{"compound": "cubic InN", "method": "r2SCAN+rVV10", "K0 [GPa]": 143, "observed": "InN (P63mc): bulk modulus 125.5 GPa (powder, x-ray diffraction in a diamond-anvil cell)"}
{"compound": "Mn5Ba6O15", "space_group": "R32", "method": "r2SCAN+U shifted to the HSE06 gap", "long-wavelength index of refraction": 2.14, "ε∞": 4.57, "real part of the complex refractive index at 589 nm": 2.22, "long-wavelength refractive-index anisotropy": 0.150, "refractive-index anisotropy at 589 nm": 0.188, "νd": 18}